Reported measurements

[experimental] Mg3Si2O5(OH)4 (lizardite, P31m, Z = 1): cell volume = 178.3 Å³, or 9.90 Å³ per atom
[experimental] K7SrGd2B15O30 (R32, hexagonal axes, Z = 3, 296 K, diffraction): cell volume = 2308 Å³, or 13.99 Å³ per atom
[experimental] Na3Mn4Te2O12 (Pnma, 84 atoms per cell, 295 K, diffraction): cell volume = 947.5 Å³, or 11.28 Å³ per atom
[experimental] CoGe1.5S1.5 (alloy, rhombohedral, R-3, hexagonal axes, 96 atoms per cell, polycrystal, 298 K): cell volume = 1548 Å³, or 16.13 Å³ per atom
[experimental] CrTe (NiAs type (B8), P63/mmc, Z = 2): cell volume = 85.19 Å³, or 21.30 Å³ per atom
[experimental] BaY2NiO5 (Immm, 18 atoms per cell, diffraction): cell volume = 245.7 Å³, or 13.65 Å³ per atom
[experimental] GaSb (F-43m, 8 atoms per cell, 300 K): cell volume = 226.3 Å³, or 28.29 Å³ per atom
[experimental] FeSi (B20, P213, 8 atoms per cell): cell volume = 90.08 Å³, or 11.26 Å³ per atom
[experimental] Rb2CO3 (α, P63/mmc, 12 atoms per cell, 873 K): cell volume = 237.2 Å³, or 19.76 Å³ per atom
[experimental] Eu2PI (anti-NaFeO2 type, R-3m, hexagonal axes, 12 atoms per cell): cell volume = 395.7 Å³, or 32.98 Å³ per atom
[experimental] RbNdP4O12 (P21/c, 72 atoms per cell, diffraction): cell volume = 997.7 Å³, or 13.86 Å³ per atom
[experimental] SrB2O4 (Pbcn, Z = 4, 293 K, diffraction): cell volume = 343.3 Å³, or 12.26 Å³ per atom